{"compound": "Pb5SnSe6", "space_group": "P-3m1", "system": "+1% uniaxial strain along [0001]", "method": "optB86b-vdW", "remark": "doubtful: the gap is so narrow that the bands may be crossed or inverted", "calculated minimum vertical band gap [eV]": 0.190}
{"compound": "2H-silicon carbide", "space_group": "P63mc", "system": "+2.4% uniaxial strain along [1-100]", "lab value": "unstrained SiC (cubic, F-43m): smallest direct gap = 6.0 eV (300 K)", "method": "GW (G0W0 from HSE06)", "calculated minimum vertical band gap [eV]": 5.253}
{"compound": "CdHg3Zn2Te6", "space_group": "P3m1", "method": "hybrid DFT (HSE06)", "calculated minimum vertical band gap [eV]": 0.693}
{"compound": "C30H12O4", "space_group": "P-1", "system": "at 2 GPa", "lab value": "C30H12O4 (P-1): optical gap = 2.2 eV (film, UV-vis absorption onset)", "method": "DSH", "calculated minimum vertical band gap [eV]": 2.399}
{"compound": "Ga3Al4P7", "space_group": "R3m", "method": "hybrid DFT (HSE06)", "calculated minimum vertical band gap [eV]": 2.854}
{"compound": "YCuSeTe", "space_group": "R-3m", "method": "DFT-PBEsol", "calculated minimum vertical band gap [eV]": 1.599}
{"compound": "AlN (aluminum nitride)", "space_group": "Fm-3m", "lab value": "AlN (F-43m): smallest direct gap = 5.93 eV (film, spectroscopic ellipsometry)", "method": "hybrid DFT (HSE06)", "calculated minimum vertical band gap [eV]": 7.333}
{"compound": "YAgSSe", "space_group": "Cmm2", "system": "+1.5% uniaxial strain along [010]", "method": "hybrid DFT (HSE06)", "calculated minimum vertical band gap [eV]": 1.837}
{"compound": "Zn3TeS2", "space_group": "I212121", "system": "+2% biaxial strain in the (001) plane", "method": "HISS", "calculated minimum vertical band gap [eV]": 2.363}
{"compound": "AgAuN2O6", "space_group": "P2", "method": "DFT (r2SCAN)", "calculated minimum vertical band gap [eV]": 1.801}
{"compound": "Zr2HfS2Se4", "space_group": "P3m1", "system": "+0.75% biaxial strain in the (0001) plane", "method": "PBEsol0", "calculated minimum vertical band gap [eV]": 2.399, "median energy of optical transitions [eV]": 5.556}
{"compound": "theta-alumina", "system": "+2% biaxial strain in the (001) plane", "lab value": "unstrained Al2O3 (corundum, R-3c): band gap = 9.1 eV (300 K, normal-incidence specular reflectance)", "method": "CAM-B3LYP", "calculated minimum vertical band gap [eV]": 9.902}